First-principles data

With r2SCAN+U, we obtain for Sr2MnHfO6 (#87) (evaluated at temperature T = 300 K) an a-axis lattice thermal conductivity of 4.1 W/(m K), a κ_L along b of 4.1 W/(m K) and a LTC along the c-axis of 4.4 W/(m K).
With r2SCAN+U, we obtain for CrSnF4 (#15) (evaluated at temperature T = 300 K) an a-axis lattice thermal conductivity of 1.3 W/(m K), a κ_L along b of 2.0 W/(m K) and a LTC along the c-axis of 3.2 W/(m K).
Calculations on ScSbO4 (#14) (evaluated at temperature T = 300 K) with r2SCAN yield a lattice thermal conductivity κ_L of 22 W/(m K), a lattice thermal conductivity κ_pure of isotopically pure material of 22 W/(m K), a lattice thermal conductivity including grain-boundary scattering (100 nm grains) of 12 W/(m K), a thermal diffusivity α (lattice only) of 8.5 mm²/s, a ρc_v of 2.57 MJ/(m³ K) and a heat-capacity-weighted anharmonic linewidth (% of frequency) of 1.1.
Calculations on 1T-SnSeS (evaluated at temperature T = 300 K) with r2SCAN+rVV10 yield an a-axis lattice thermal conductivity of 12 W/(m K), a κ_L along b of 12 W/(m K) and a LTC along the c-axis of 1.9 W/(m K).
With r2SCAN, we obtain for LaAgO2 (#194) (evaluated at temperature T = 600 K) a lattice thermal conductivity κ_L of 4.7 W/(m K), a lattice thermal conductivity κ_pure of isotopically pure material of 4.7 W/(m K), a lattice thermal conductivity including grain-boundary scattering (100 nm grains) of 3.3 W/(m K), a thermal diffusivity α (lattice only) of 2.3 mm²/s, a ρc_v of 2.05 MJ/(m³ K) and a heat-capacity-weighted anharmonic linewidth (% of frequency) of 5.8.
Calculations on CoMn5O12 (#12) (evaluated at temperature T = 300 K) with r2SCAN+U+rVV10 yield an a-axis lattice thermal conductivity of 160 W/(m K), a κ_L along b of 140 W/(m K) and a LTC along the c-axis of 8.7 W/(m K).
Calculations on gadolinium cuprate (#64) (evaluated at temperature T = 300 K) with r2SCAN yield an a-axis lattice thermal conductivity of 5.1 W/(m K), a κ_L along b of 7.3 W/(m K) and a LTC along the c-axis of 8.4 W/(m K).
With r2SCAN+U, we obtain for MgMnInO4 (#91) (evaluated at temperature T = 300 K) an a-axis lattice thermal conductivity of 12 W/(m K), a κ_L along b of 12 W/(m K) and a LTC along the c-axis of 11 W/(m K).
Calculations on Na5Dy4Si4O16F (I-4) (at 300 K) with r2SCAN yield a lattice thermal conductivity κ_L of 1.7 W/(m K), a lattice thermal conductivity κ_pure of isotopically pure material of 1.7 W/(m K), a lattice thermal conductivity including grain-boundary scattering (100 nm grains) of 1.5 W/(m K), a thermal diffusivity α (lattice only) of 0.67 mm²/s and a ρc_v of 2.56 MJ/(m³ K).
With r2SCAN, we obtain for corundum-type indium(III) oxide (evaluated at temperature T = 300 K) an a-axis lattice thermal conductivity of 16 W/(m K), a κ_L along b of 16 W/(m K) and a LTC along the c-axis of 16 W/(m K). Experiment gives In2O3 (Ia-3) a thermal conductivity of 15 W/(m K) (single crystal, 300 K). Experiment gives In2O3 (cubic, Ia-3) a thermal conductivity of 13.09 W/(m K) (single crystal, 298 K).
Calculations on Ba3TeSe2 (P-3m1) (at 600 K) with r2SCAN+rVV10 yield an a-axis lattice thermal conductivity of 2.3 W/(m K), a κ_L along b of 2.3 W/(m K) and a LTC along the c-axis of 2.6 W/(m K).
With r2SCAN, we obtain for BiInIrO6 (#163) (evaluated at temperature T = 300 K) a lattice thermal conductivity κ_L of 1.8 W/(m K), a lattice thermal conductivity κ_pure of isotopically pure material of 1.8 W/(m K), a lattice thermal conductivity including grain-boundary scattering (100 nm grains) of 1.6 W/(m K), a thermal diffusivity α (lattice only) of 0.72 mm²/s, a ρc_v of 2.47 MJ/(m³ K) and a heat-capacity-weighted anharmonic linewidth (% of frequency) of 3.3.